Experiment gives GeS (Pnma) a surface electron affinity of 4.11 eV (photoemission ionisation energy minus band gap). When the (101) surface of GeS in P4/nmm (top layer S, then Ge, from the bulk band edges) is calculated with r2SCAN+rVV10, the E_vac − E_CBM is 4.13 eV.
When a neutral Nb vacancy in Ti3Nb2Al2 in R-3m (28-atom cell) is calculated with r2SCAN, the avg. 1NN radial relaxation around the defect (+ outward, − inward) is -0.065 Å and the largest displacement magnitude among host-lattice atoms is 0.353 Å.
When holes in ZnGeN2 in I-42d is calculated with r2SCAN with spin–orbit coupling, the maximum PF/τ at 300 K is 20 ×10¹⁰ W/(m K² s), the maximum PF/τ at 600 K is 55 ×10¹⁰ W/(m K² s) and the maximum PF/τ at 900 K is 83 ×10¹⁰ W/(m K² s).
When PbZn2SeTe2 in P3m1 is calculated with PBEsol, the ΔHf is -0.32 eV atom⁻¹.
We ran r2SCAN+rVV10 on amorphous Ge38As19Se43 (remark: a learned potential made the glass; this method failed its lab check; its conductivities tend to be low) and found that its thermal conductivity at 600 K from Allen-Feldman theory is 0.187 W/(m·K).
When CaScS2 in R-3m is calculated with r2SCAN, the C11 is 152 GPa, the C12 is 38.3 GPa, the C13 is 52.5 GPa, the C33 is 144 GPa, the C44 is 70.9 GPa and the C14 is 20.1 GPa.
We ran r2SCAN on Ca2AgAlTe4 in I-42m and found that its mass density is 4.036 g/cm³, its average nearest-neighbor distance ⟨dNN⟩ is 2.769 Å, its a-axis lattice constant is 6.642 Å, its c lattice constant is 13.53 Å and its mean bond length between the Ca site and its 4 nearest neighbours is 3.046 Å.
We ran r2SCAN on Hf3ZrN3 in I-43m and found that its number of interstitial electrons per formula unit is 0.03.